First-principles data

With PET-OMAD-S (machine-learned potential), we obtain for Sc$_{3}$HfN$_{4}$ (Pm$\bar{3}$m) an E$_{f}$ of -2.13 eV atom⁻¹.

With r2SCAN, we obtain for RuP (P2$_{1}$3) (spin-paired calculation) an E$_{f}$ of -0.39 eV atom⁻¹.

With r2SCAN+rVV10, we obtain for AlV3O6 (R3) an E$_{f}$ of -2.84 eV atom⁻¹.

With r2SCAN+rVV10, we obtain for CaBa$_{2}$Br$_{3}$Cl$_{3}$ (P$\bar{6}$2m) an E$_{f}$ of -2.65 eV atom⁻¹.

Calculations on NbTeSe (C2/m) with r2SCAN+D4 yield an E$_{f}$ of -0.77 eV atom⁻¹.

With r2SCAN+rVV10, we obtain for CeCs$_{2}$At$_{6}$ (I4/m) an E$_{f}$ of -1.35 eV atom⁻¹.

With HSE06, we obtain for Ti$_{2}$La$_{2}$O$_{5}$Te$_{2}$ (I4/mmm) an E$_{f}$ of -2.79 eV atom⁻¹.

Calculations on ice XIc (H$_{2}$O) with r2SCAN+D4 yield an E$_{f}$ of -1.06 eV atom⁻¹. In the lab, H2O (ice, P63/mmc) shows a formation enthalpy of -292.05 kJ/mol (298 K).

With r2SCAN, we obtain for Cu$_{2}$GeSe$_{3}$ (P3) an E$_{f}$ of -0.21 eV atom⁻¹. In experiments on Cu2GeSe3 (Cc), the formation enthalpy is -173.9 kJ/mol (powder, 298 K, EMF with a solid Cu+ electrolyte).

Calculations on BeCs$_{2}$F$_{4}$ (Pnma) with r2SCAN yield an E$_{f}$ of -3.31 eV atom⁻¹.

Calculations on Hg$_{5}$Rb$_{2}$S$_{6}$ (F222) with r2SCAN yield an E$_{f}$ of -0.52 eV atom⁻¹.

Calculations on MnP-type NiSi (Pnma) with PBE yield an E$_{f}$ of -0.50 eV atom⁻¹. When it is measured, the formation enthalpy is -20.6 kcal/mol, or -0.447 eV/atom (298 K).

Calculations on AuBi$_{2}$S$_{2}$Cl$_{3}$ (C2/m) with vdW-DF3-opt2 yield an E$_{f}$ of -0.67 eV atom⁻¹.

Calculations on SrBa$_{2}$Te$_{4}$ (C2/m) with r2SCAN+rVV10 yield an E$_{f}$ of -1.67 eV atom⁻¹.

Calculations on Ga$_{2}$PSb (R$\bar{3}$m) with PET-OMat-S (machine-learned potential) yield an E$_{f}$ of -0.01 eV atom⁻¹.

Calculations on VLaN$_{3}$ (P1) with r2SCAN yield an E$_{f}$ of -1.25 eV atom⁻¹.